Computed values

r2SCAN gives Cd2SeTe (space group P4/nmm) (+1.5% uniaxial strain along [100]) an average volume per atom of 25.9 Å³/atom.

r2SCAN predicts that stranskiite (CuZn$_{2}$(AsO$_{4}$)$_{2}$) has a phonon contribution to the Helmholtz free energy (T = 50 K) of 71 meV atom⁻¹, a phonon contribution to the Helmholtz free energy (T = 100 K) of 70 meV atom⁻¹, a phonon contribution to the Helmholtz free energy (T = 200 K) of 60 meV atom⁻¹, a phonon contribution to the Helmholtz free energy (T = 298 K) of 43 meV atom⁻¹, a phonon contribution to the Helmholtz free energy (T = 600 K) of -44 meV atom⁻¹ and a phonon contribution to the Helmholtz free energy (T = 1000 K) of -214 meV atom⁻¹.

r2SCAN predicts that NiGa4 (space group Im-3m) has an unscreened plasma energy of the conduction electrons of 8.47 eV, a lowest plasmon energy of 14.41 eV, a −ε$_{1}$/ε$_{2}$ at 633 nm of 0.73, a total solar absorptance of an opaque surface of 21 %, a visible light transmittance of a 10 nm film of 25 % and a mean imaginary part of the interband dielectric function from 800 to 2500 nm of 28.

HSE06+SOC gives negative charge carriers (e⁻) in yttrium aluminum carbide (Y$_{3}$AlC$_{3}$) (space group No. 51) a Seebeck coefficient at 600 K and a carrier concentration of 1e+18 cm⁻³ of -1 uV/K, a Seebeck coefficient at 600 K and a carrier concentration of 1e+19 cm⁻³ of -1 uV/K and a Seebeck coefficient at 600 K and a carrier concentration of 1e+20 cm⁻³ of -1 uV/K.

Measurements on TiO2 (P21/c) find a volume of 8.68 Å³/atom (diffraction). SevenNet-0 (machine-learned potential) gives baddeleyite-type TiO2 (space group P21/c) an average volume per atom of 9.9 Å³/atom.

r2SCAN predicts that gold hafnium nitride (AuHf$_{3}$N$_{2}$) (space group No. 194) has a spectral extent of optical hyperbolicity of 0.00 eV and a mean imaginary part of the interband dielectric function from 800 to 2500 nm of 42.

r2SCAN predicts that Pd$_{2}$Cu$_{2}$AgAu$_{2}$ intermetallic (space group No. 12) has an unscreened plasma energy of the conduction electrons of 5.99 eV, a minimum unscreened plasma energy over polarizations of 5.46 eV, a −ε$_{1}$/ε$_{2}$ at 633 nm of 0.57, a total solar absorptance of an opaque surface of 32 %, a visible light transmittance of a 10 nm film of 32 % and a spectral extent of optical hyperbolicity of 0.00 eV.

SOGGA11 gives the neutral point defect W_Mo in WTiMo2S8 (space group #44) (24-atom cell) a N(E) within ~0.4 eV of E$_{F}$ of 0.280 states/eV per atom.

r2SCAN with HSE06 band edges predicts that a tin substitutional on bismuth in strontium bismuth oxide (Sr$_{4}$Bi$_{2}$O$_{9}$) (space group No. 14) (2b (0.5, 0, 0), μ$_{i}$ set by the competing phases the host would decompose into) (remark: further charges may be stable) has a midgap formation energy of 1.36 eV.

r2SCAN predicts that VOF$_{3}$ (vanadium trifluoride oxide) (space group No. 76) has an electron density-of-states effective mass of 45 m_e, a N$_{C}$ (300 K) of 7.5e+21 cm^-3, an energy difference between the first and second conduction bands of 0.00 eV, a m$_{h}$* of 7.5 m_e, a hole density-of-states effective mass of 6.4 m_e and an effective density of states at the valence band edge at 300 K of 4e+20 cm^-3.

optB88-vdW predicts that a germanium substitutional on arsenic (site 4 of 4) in ordered In$_{0.875}$Ga$_{0.125}$As (space group No. 3) (1 in every 16 substituted) has a ΔE$_{sub}$ of 1.03 eV.

r2SCAN gives La$_{4}$Co$_{2}$Cu intermetallic (space group No. 63) an ε$_{2}$^inter(3 eV) of 12 and an ε$_{2}$^inter(5 eV) of 4.3.

r2SCAN+U predicts that tungsten oxide (W$_{3}$O$_{8}$) (space group No. 55) (remark: One compound that might be among its lowest competing phases, W8O21 (from the Materials Project, space group Pbam, with 116 atoms in its primitive cell), went uncalculated, so the energy above the hull may be too low) has an E$_{hull}$ of 25 meV atom⁻¹.

r2SCAN predicts that CaZr(AsO4)2 (space group I-4m2) (at 600 K) has a κ$_{L}$ along a in a single 100 nm grain of 3.1 W m-1 K-1, a grain-interior phonon thermal conductivity parallel to b at 100 nm grain size of 3.1 W m-1 K-1 and a c-axis lattice thermal conductivity of a single 100 nm grain of 4.8 W m-1 K-1.

r2SCAN+rVV10 gives I4/m XeIF7(110) on Fd-3m Si(100), fit 2 a work of separation of 2.90 J m-2, a shortest interatomic distance across the interface of 1.60 Å and an interfacial dipole shift of 1.43 eV.

BEEF-vdW gives TiPt$_{2}$Se$_{5}$Te (space group No. 8) (pressure: 1.5 GPa) an average volume per atom of 23.6 Å³/atom.

r2SCAN predicts that barium hafnium oxide (Ba$_{2}$HfO$_{4}$) (space group No. 139) (evaluated at temperature T = 600 K) has a κ$_{lat}$ of 2.3 W m-1 K-1, a lattice thermal conductivity κ$_{l}$ in the absence of isotopic disorder of 2.3 W m-1 K-1, a lattice thermal conductivity at a grain size of 100 nm of 1.9 W m-1 K-1, a thermal diffusivity of the lattice of 0.97 mm²/s, a constant-volume volumetric heat capacity ρc_v of 2.37 MJ/(m³ K) and a heat-capacity-weighted anharmonic linewidth (% of frequency) of 7.6.

r2SCAN+rVV10 gives Ca$_{2}$AuBi intermetallic (space group No. 123) an unscreened plasma energy of the conduction electrons of 6.18 eV, a minimum unscreened plasma energy over polarizations of 3.33 eV, a lowest plasmon energy of 11.57 eV, a −ε$_{1}$/ε$_{2}$ at 633 nm of 0.12, a total solar absorptance of an opaque surface of 31 % and a visible light transmittance of a 10 nm film of 37 %.

r2SCAN gives Y$_{6}$FeAl$_{2}$ intermetallic (space group No. 189) an EFG tensor eigenvalue V$_{zz}$ for Fe of 0.19 ×10²¹ V/m², a η$_{Q}$(Fe) of 0.00, an EFG tensor eigenvalue V$_{zz}$ for Al of 2.98 ×10²¹ V/m², a η$_{Q}$(Al) of 0.00, an Al NQCC (absolute value) of 10.6 MHz and a maximum aluminum nuclear quadrupole resonance (NQR) frequency of 3.17 MHz.

r2SCAN predicts that potassium copper manganese sulfide (K$_{2}$CuMnS$_{4}$) (space group No. 70) has an electron effective mass of 1.00 m_e.

r2SCAN predicts that Ti$_{2}$V$_{2}$Ir intermetallic (space group No. 139) has an a of 3.058 Å, a c lattice constant of 15.46 Å, a density ρ of 8.953 g/cm³ and a mean distance to the closest neighbouring atom of 2.625 Å.

r2SCAN predicts that Dy(HCO2)3 (space group R3m) has a m$_{e}$* (∥ ab) of 1.2 m_e and a conduction-band effective mass along c of 1.6 m_e.

r2SCAN gives ordered Cd$_{0.75}$Zn$_{0.25}$Se$_{0.625}$Te$_{0.375}$ (space group No. 156) an average volume per atom of 29.6 Å³/atom.

r2SCAN gives TiTaFe$_{2}$ intermetallic (space group No. 225) an unscreened plasma energy of the conduction electrons of 4.87 eV, a lowest plasmon energy of 10.49 eV, a total solar absorptance of an opaque surface of 44 %, a visible light transmittance of a 10 nm film of 19 % and a mean imaginary part of the interband dielectric function from 800 to 2500 nm of 21.

r2SCAN predicts that rubidium lithium silver fluoride (Rb$_{2}$LiAg$_{3}$F$_{12}$) (space group No. 148) has an average volume per atom of 15.3 Å³/atom.

r2SCAN with HSE06 band edges gives a tungsten interstitial in yttrium tungsten nitride (YWN$_{3}$) (space group No. 15) (in the growth regime where the defect forms most readily) (remark: further charges may be stable) a midgap formation energy of 2.47 eV.

r2SCAN gives Hf$_{3}$TaAl$_{8}$ intermetallic (space group No. 160) a Re(ε) at 633 nm of 6.6 and an imaginary part of the dielectric constant at a wavelength of 633 nm of 30.

r2SCAN+SOC gives lithium sodium zinc fluoride (Li$_{2}$NaZnF$_{6}$) (space group No. 225) an average volume per atom of 12.9 Å³/atom.

r2SCAN+rVV10 predicts that CsReBrCl3 (space group Ama2) has an E$_{hull}$ of 57 meV atom⁻¹, an E$_{coh}$ per atom of 3.69 eV per atom, a density ρ of 4.70 g/cm³ and a DFT+SOC formation energy of -1.318 eV per atom.

HSE06 predicts that BaAg$_{2}$GeS$_{3}$Se (space group No. 4) has an average volume per atom of 24.9 Å³/atom.

r2SCAN shifted to the HSE06 gap gives Ag$_{2}$P$_{2}$O$_{7}$ (space group No. 15) a RI at 589 nm (vibration direction 36° from a) of 2.75, a n$_{b}$(589 nm) of 3.38 and a RI at 589 nm (43° from the c axis) of 4.47.

r2SCAN gives Na$_{2}$IrF$_{6}$ (disodium hexafluoroiridate) (space group No. 162) (pressure: 7.5 GPa) (remark: doubtful: the run may have ended in a false, metastable or unconverged electronic or spin state) a N(E) within ~0.2 eV of E$_{F}$ of 0.664 states/eV per atom, a spin polarization ratio near the Fermi energy of -99.55 % and a highest spin magnetic moment among all atomic sites of 0.576 μ_B.